First-principles data

LiCr3O8 (C2/m, monoclinic) by hybrid DFT (HSE06) -> largest absolute integrated magnetization in any Cr atomic sphere 2.38 μ_B
TlCuF3 (I4/mcm, tetragonal) by hybrid DFT (HSE06) -> largest absolute integrated magnetization in any Cu atomic sphere 0.81 μ_B
SrFe2I8 (C2/m) by hybrid DFT (HSE06) -> largest absolute integrated magnetization in any Fe atomic sphere 3.87 μ_B, largest absolute integrated magnetization in any I atomic sphere 0.15 μ_B
Sr2LaMn2O7 (I4/mmm) by hybrid DFT (HSE06) -> largest absolute integrated magnetization in any Mn atomic sphere 3.06 μ_B [measured: ordered moment 2.63 μB (bilayer Ruddlesden-Popper, tetragonal, type-A AFM, for Mn, 20 K, single crystal neutron diffraction)]
FePoBr6 (P-1) by hybrid DFT (HSE06) -> largest absolute integrated magnetization in any Fe atomic sphere 3.65 μ_B
Rb2CrBr6 (Fm-3m, cubic) by hybrid DFT (HSE06) -> largest absolute integrated magnetization in any Cr atomic sphere 2.89 μ_B
Yb2Ti(BO3)2 (C2/m) by hybrid DFT (HSE06) -> largest absolute integrated magnetization in any Ti atomic sphere 1.28 μ_B
Ca4Ni5P5 (Cmcm, orthorhombic) by hybrid DFT (HSE06) -> largest absolute integrated magnetization in any Ni atomic sphere 0.41 μ_B